Computed values

Sr$_3$WO$_6$ (space group R$\bar{3}$); DFT (r2SCAN); mass density: 5.63 g/cm^3; energy above the lowest-energy combination of other phases: 22 meV per atom; crystal binding energy relative to isolated atoms: 6.01 eV/atom
Mg$_3$AlN$_3$ (space group R3m); r²SCANh; average volume per atom: 11.7 Å3/atom
SrPb (space group P4/mmm); LDA (VWN); DOS near E$_F$ (about ±0.4 eV): 0.464 states/eV per atom
zinc-blende BeSe (space group F-43m); DFT (PBEsol); incompressibility: 79 GPa; vs experimental value: bulk modulus = 92.2 GPa (zinc blende (B3), powder, 300 K)